[LAK] Y4HfZr3O14 (R-3m): computed direct band gap = 3.634 eV
[HSE06] wurtzite ZnTe (P63mc, hexagonal), +1.2% biaxial strain in the (0001) plane: computed direct band gap = 2.215 eV; vs measured: ZnTe (P63mc): band gap = 2.3 eV (nanostructure, micro-photoluminescence of single nanowires at room temperature)
[vdW-DF3-opt1] MgZnNa2F6 (Fm-3m, cubic): computed direct band gap = 4.759 eV
[r2SCANh] RbKPdBr4 (Pmmm, orthorhombic), at 1.5 GPa: computed direct band gap = 2.262 eV
[HSE06] Ga2Al2BAs5 (R3m, rhombohedral): computed direct band gap = 0.827 eV, hole effective mass (harmonic mean over directions) = 0.178 mₑ
[HISS] In7PAs6 (R3m, rhombohedral), +2% uniaxial strain along [11-20], other dimensions held: computed direct band gap = 0.755 eV, strain energy = 4.021 meV atom⁻¹, σ (uniaxial, tension positive) = 2.304 GPa
[HSE06] RbVCl6 (C2/m, monoclinic): computed direct band gap = 2.082 eV
[HSE06] BaSrHgPb (F-43m, cubic): computed direct band gap = 0.667 eV